Computed values

According to r²SCAN+U, tetragonal indium chromium tantalum oxide (InCrTaO6) (space group P4_2nm) has a site-averaged Cr spin moment (incl. induced contributions) of 2 μ_B. At the r2SCAN meta-GGA level, the 155Gd Mössbauer spectrum of orthorhombic B2 Gd1 K3 O6 (space group Pnnm) shows a Gd isomer shift relative to the SmPd3 source of 0.53 mm/s, a quadrupolar coupling constant at the Gd nucleus of 0.64 mm/s, an EFG V_zz (Gd) of 1.46 ×10²¹ V/m² and a quadrupole asymmetry parameter for gadolinium of 0.73. According to r2SCAN meta-GGA, orthorhombic Y-Ni-Rh-Al compound Y2NiRhAl4 (space group Amm2) has a σ_abs/V for a small spherical nanoparticle in water at λ = 400–700 nm of 18 μm²/μm³ and a σ_abs/V for a small spherical nanoparticle in water at λ = 700–1350 nm of 5.8 μm²/μm³. At the r2SCAN meta-GGA level, D022 TaAl3 shows a magnetic moment per atom of 0.00 μ_B/atom. At the r2SCAN meta-GGA level, rhombohedral strontium iridium fluoride (SrIrF6) (space group R-3) shows a second-order elastic constant C15 of -6.5 GPa. At the r2SCAN meta-GGA level, zircon-type HoVO4 shows a mean atomic volume of 13.1 Å³ per atom. As measured, it has a volume of 13.30 Å³/atom (diffraction). According to HSE06 hybrid DFT, ZrTiGe2O8 (space group Immm) (remark: without LO-TO splitting) has a highest optical phonon frequency at Γ of 843 1/cm. According to DFT (PBEsol), orthorhombic beryllium mercury copper selenide (BeHgCuSe3) (space group Imm2) has a formation enthalpy of -0.31 eV atom⁻¹. According to HSE06 + spin-orbit coupling, electrons in rhombohedral Ge1 P2 Se6 (space group R3) has a (S²σ/τ)_max at T = 300 K subject to abs(S) ≥ 100 μV/K of 1.8 ×10¹⁰ W/(m K² s) and a (S²σ/τ)_max at T = 600 K subject to abs(S) ≥ 100 μV/K of 20 ×10¹⁰ W/(m K² s). According to r²SCAN+rVV10 with HSE06 band edges, an O dopant on a F site in triclinic C20H10BF2N3S4 (space group P-1) (site 2i at 0.4 0.78 0.13, in equilibrium with the phases into which the crystal would decompose) has a defect formation energy at the valence band maximum (q = 0) of 2.54 eV and a defect formation energy at the valence band maximum (q = -1) of 3.12 eV. According to r²SCAN+U, orthorhombic calcium zinc cobalt fluoride (CaZnCo2F8) (space group Cmmm) (at 300 K) has a phonon thermal conductivity of 4.0 W/mK, a κ_L (isotopically pure) of 4.0 W/mK, a lattice thermal conductivity at a grain size of 100 nm of 3.3 W/mK, a lattice component of thermal diffusivity of 1.4 mm²/s, a volumetric heat capacity at constant volume of 2.84 MJ/(m³ K) and a heat-capacity-weighted anharmonic linewidth (% of frequency) of 5.3. According to DFT (PBEsol), tetragonal Ag2 Ge1 Mg1 O4 (space group I-4) (remark: doubtful: the gap is so narrow that the bands may be inverted) has an electron band mass of 0.23 mₑ.